Simulation summary

HSE06 gives indium substituting for tin (In_Sn) (site 3 of 3) in Ru5Sn7 (space group I4mm) (on 1 of 21 sublattice sites) (remark: doubtful: it includes the strain energy of another functional's geometry) an energy of substitution of 0.3 eV.
r²SCAN gives YMg2Au8 (space group C2/m) a stiffness matrix element C44 of 37.0 GPa, a stiffness matrix element C55 of 20.6 GPa, a stiffness matrix element C66 of 34.5 GPa, a stiffness matrix element C15 of -12.9 GPa, a stiffness matrix element C25 of -3.7 GPa and a stiffness matrix element C35 of 2.9 GPa.
HSE06 + spin-orbit coupling predicts that an InAsP (P fraction 0.6875)/InAlP (In fraction 0.5625) heterostructure on a (001) InP substrate has a band offset VBM(InAs0.3125P0.6875) − VBM(In0.5625Al0.4375P) of 0.282 eV, a calculated bandgap of InAs0.3125P0.6875 of 1.020 eV and a calculated bandgap of In0.5625Al0.4375P of 1.839 eV.
r²SCAN gives Pd3Au (space group I4/mmm) (-2.25% (100) biaxial strain) a lowest optical phonon frequency at Γ (imaginary shown as negative) of 127.5 1/cm.
r²SCAN gives VRhSb (space group F-43m) a nearest-neighbour bond length d(Rh–Sb) of 2.63 Å and a nearest-neighbour bond length d(V–Rh) of 2.63 Å.
r²SCAN gives AgZnInSe3 (space group P1) a lattice parameter a of 4.155 Å, a lattice constant b of 6.019 Å, a cell length c of 7.269 Å, a ρ of 5.550 g/cm^3, a mean NN distance of 2.500 Å and a mean interatomic distance between selenium and its 4 nearest neighbouring atoms of 2.575 Å.
r2SCAN+U+rVV10 predicts that C12H24Ca2CoN6O24 (space group P-1) has a dE_g/dP of -58.5 meV/GPa, a calculated volume deformation potential of the band gap a_V of 1.46 eV, a calculated direct-gap volume deformation potential a_V of 1.45 eV and a bulk modulus under hydrostatic loading of 24.9 GPa.
r²SCAN predicts that Sc4In2AlN7 (space group R3m) has a lowest optical phonon frequency at Γ (imaginary shown as negative) of 73.06 1/cm, an average κ_L at room temperature of 8.066 W/(m·K), a phonon thermal conductivity perpendicular to the c-axis at room temperature of 8.772 W/(m·K) and an average lattice thermal conductivity of the isotopically pure crystal at room temperature of 8.071 W/(m·K).
r2SCAN shifted to the HSE06 gap predicts that NaMgBO3 (space group C2/c) has a refractive index n (λ → ∞) of 1.59, a clamped-ion dielectric permittivity ε(∞) of 2.54, an index of refraction at 589 nm of 1.61, a long-wavelength refractive-index anisotropy of 0.050, a birefringence at a wavelength of 589 nm of 0.052 and an Abbe number V_d of 72.
r²SCAN predicts that Hf4GaSi3 (space group Pmm2) has a worst-axis ρ_0λ of 26.5 ×10⁻¹⁶ Ω m².
a Pourbaix diagram (r2SCAN, with tabulated energies of ions and oxides) predicts that SrY3Si8CN13 (space group P3) (pH: 7) has a ΔG_pbx (pH 7, 1.23 V) of 3.50 eV atom⁻¹, a fraction of atoms, not counting oxygen and hydrogen, that pass into solution or the gas phase at pH 7 and a potential of 1.23 V of 88 % and a volume ratio of oxygen-containing solid products to the parent phase at pH 7 and 1.23 V of 0.5.
r²SCAN predicts that Y3CuSn2 (space group Pnma) has an electric field gradient (EFG) V_zz at copper nuclei of 1.79 ×10²¹ V/m², an EFG asymmetry parameter η at the Cu site of 0.04, a magnitude of the Cu quadrupole coupling constant of 9.51 MHz and a Cu NQR frequency ν_NQR (highest line) of 4.75 MHz.
r2SCAN+rVV10 with HSE06 band edges gives Co on Mg's site in MgCdTe2 (space group Cm) (site 2a at 0.25 0 0.75, in the growth that favours it most) a defect formation energy E^f for a mid-gap Fermi level of 0.54 eV.
r2SCAN + spin-orbit coupling predicts that Sr2ZnBiP (space group P2_1/m) (remark: The undoped crystal's own electrons and holes change the coefficient by 10 μV/K or more up to 10¹⁸ per cm³ at 600 K and up to 10¹⁹ at 900 K, and the second set's often at heavier doping and lower temperature too. Those values hang on the gap, and on giving electrons and holes the same relaxation time. r2SCAN usually makes a gap too narrow) has a relaxation-time-normalized electrical conductivity of the undoped crystal along its most conductive axis at room temperature of 0.00087 ×10¹⁸ per Ω m s, a relaxation-time-normalized electrical conductivity of the undoped crystal along its most conductive axis at 600 K of 0.20 ×10¹⁸ per Ω m s, a relaxation-time-normalized electrical conductivity of the undoped crystal along its most conductive axis at 900 K of 1.5 ×10¹⁸ per Ω m s, a σ/τ (no doping, second principal direction, T = 300 K) of 0.00021 ×10¹⁸ per Ω m s, a σ/τ (no doping, second principal direction, T = 600 K) of 0.043 ×10¹⁸ per Ω m s and a σ/τ (no doping, second principal direction, T = 900 K) of 0.29 ×10¹⁸ per Ω m s.
r2SCAN shifted to the HSE06 gap + spin-orbit coupling predicts that KMgBi (space group P4/nmm) has a calculated onset–gap separation (E_onset − E_gap) of 0.19 eV, a lowest photon energy with direct absorption coefficient α_dir ≥ 10 μm⁻¹ of 1.89 eV, a coefficient of direct absorption for 589 nm light of 14 per μm and an ideal PCE at 0.5 μm absorber thickness (direct transitions only) of 13.0 %.
r2SCAN+rVV10 predicts that BaPtS6 (space group P-1) has a distance to the convex hull of 171 meV atom⁻¹, an energy of cohesion of 4.01 eV atom⁻¹, a ρ of 3.74 g/cm^3 and a spin-orbit-corrected formation energy per atom of -0.648 eV atom⁻¹.
r2SCAN + spin-orbit coupling predicts that Ba3SiO (space group Imma) (remark: The undoped crystal's own electrons and holes change the coefficient by 10 μV/K or more up to 10¹⁸ per cm³ at 300 K, up to 10¹⁹ at 600 K and up to 10²⁰ at 900 K, and the second set's often at heavier doping and lower temperature too. Those values hang on the gap, and on giving electrons and holes the same relaxation time. r2SCAN usually makes a gap too narrow. HSE06 gives these bands a gap of 0.34 eV) has an intrinsic thermopower at room temperature with a scattering rate proportional to the density of states of -1 μV K⁻¹, an intrinsic thermopower at 600 K with a scattering rate proportional to the density of states of 12 μV K⁻¹ and an intrinsic thermopower at 900 K with a scattering rate proportional to the density of states of -14 μV K⁻¹.
PBEsol gives a neutral aluminum-on-antimony antisite (Al_Sb) (site 2 of 2) in Al4PAsSb2 (space group R3m) (32-atom simulation cell) (remark: doubtful) a cell spin magnetic moment of 0.032 Bohr magnetons.
HSE06 gives LaSbO4 (space group I41/a) a lattice parameter a of 5.413 Å, a cell length c of 11.71 Å, a ρ of 6.282 g/cm^3 and a mean NN distance of 1.984 Å.
HSE06 predicts that chromic anhydride (CrO3) (space group Ama2) has a calculated E_g of 3.4 eV. In experiments on CrO3 (Ama2), the optical gap is 2.0 eV (crystalline).
HSE06 + spin-orbit coupling gives BaGe2P2 (space group P4_2mc) a thermopower S (undoped, a direction, 900 K) of -171 μV K⁻¹, an intrinsic Seebeck coefficient along the c axis at 600 K of 288 μV K⁻¹ and an intrinsic Seebeck coefficient along the c axis at 900 K of 182 μV K⁻¹.
r2SCAN+U gives RbV(SO4)2 (space group R-3) (at T = 300 K) a phonon thermal conductivity of 2.2 W/(m·K), an isotope-pure lattice thermal conductivity (LTC) of 2.2 W/(m·K), a polycrystalline lattice thermal conductivity (100 nm grain size) of 1.9 W/(m·K), a lattice thermal diffusivity α_L of 1.1 mm²/s, an isochoric heat capacity per unit volume of 1.94 MJ/(m³ K) and a C_v-weighted anharmonic phonon linewidth as % of frequency of 3.3.
r2SCAN shifted to the HSE06 gap gives Na5Al(PO4)2F2 (space group P-3) a refractive index n (λ → ∞) of 1.51, a clamped-ion dielectric permittivity ε(∞) of 2.27, an index of refraction at 589 nm of 1.51, a long-wavelength refractive-index anisotropy of 0.001, a birefringence at a wavelength of 589 nm of 0.001 and an Abbe number V_d of 85.
LDA gives NiFe2ZnN (space group P4/mmm) a V/N of 10 Å^3/atom.